DFT results

Calculations on CaCu4P2 (space group R-3m) with DFT (r2SCAN) yield a bulk modulus of 101 GPa.
With hybrid DFT (HSE06), we obtain for hafnium at the indium position next to tungsten at the indium position in bixbyite In2O3 (remark: Hf_In–W_In(+4) may not be converged) an Eb for Fermi level at the host's own trapped hole's level (positive = bound) of -0.93 eV and an Eb for Fermi level in the middle of the gap (positive = bound) of -0.93 eV.
Calculations on the (010) surface of Ti6Mn5Si (space group Pmmn) (ending in Mn5Si over 6 Ti) with DFT (r2SCAN) yield a WF of 3.52 eV.
Calculations on GdAg2Si2 (space group #139) with DFT (r2SCAN) yield a formation enthalpy of -0.41 eV per atom.
With DFT (r2SCAN), we obtain for Y6AuSe5 (space group C2/m) an average Bader charge of Y of 1.75 e, an average Bader charge of Au of -2.58 e and an average Bader charge of Se of -1.58 e.
Calculations on Tl4GeBr6 (space group #128) with r²SCAN+rVV10 yield an energy above hull (E_hull) of 3 meV per atom, a cohesive energy per atom of 2.89 eV per atom, a ρ of 6.64 g/cm³ and a ΔHf (incl. SOC) of -0.796 eV per atom.
With DFT (r2SCAN), we obtain for Sc3Mn2PtGe3 (space group #38) a Mn spin moment magnitude (with SOC) of 3.59 μB.
With hybrid DFT (HSE06), we obtain for stishovite (SiO2) (space group #136) a calculated lowest direct bandgap of 7.66 eV. Experimentally, SiO2 (P42/mnm) has an optical gap of 8.75 eV (single crystal, 290 K, optical absorption threshold).
With r²SCAN+U, we obtain for CrSn(SO4)2 (space group #12) a Cr spin moment magnitude (with SOC) of 3.23 μB.
Calculations on LiI (space group #164) (-0.5% axial strain in the [1-100] direction) with rev-vdW-DF2 yield a lowest Γ-point phonon frequency excluding acoustic modes (imaginary reported as negative) of 47.85 cm⁻¹.
Calculations on LaPd2Ge (space group #62) with DFT (r2SCAN) yield a mean Bader atomic volume of lanthanum of 21.1 Å3, a mean Bader atomic volume of palladium of 20.4 Å3 and a mean Bader atomic volume of germanium of 17.6 Å3.
Calculations on MgGaAl (space group #62) with DFT (r2SCAN) yield an electron occupation of the 4s subshell per gallium atom of 1.2, a gallium 4s band centre (filled states only, Fermi level at zero) of -6.74 eV, an electron occupation of the 4p subshell per gallium atom of 3.0, a gallium 4p band centre (filled states only, Fermi level at zero) of -3.19 eV, an electron occupation of the 3p subshell per aluminum atom of 2.3 and an aluminum 3p band centre (filled states only, Fermi level at zero) of -4.30 eV.
With DFT (r2SCAN), we obtain for Hf3TiC4 (space group Pm-3m) a ρ of 10.94 g/cm³, a formation energy with respect to competing phases of 49 meV per atom, a cohesive energy per atom of 7.82 eV per atom and a density of states at the Fermi level of 0.12 per eV per atom.
With DFT (r2SCAN), we obtain for Rb6AgF12 (space group #148) a volume per atom of 21.6 Å³/atom.
With DFT (r2SCAN), we obtain for TaV2Ga2 (space group P4/mbm) an average Bader charge of Ta of 0.41 e, an average Bader charge of V of 0.77 e and an average Bader charge of Ga of -0.98 e.
Calculations on Ru3Pt2Ni (space group #123) (+1.5% (100) biaxial strain) with DFT-PBEsol yield a lowest Γ-point phonon frequency excluding acoustic modes (imaginary reported as negative) of 83.84 cm⁻¹.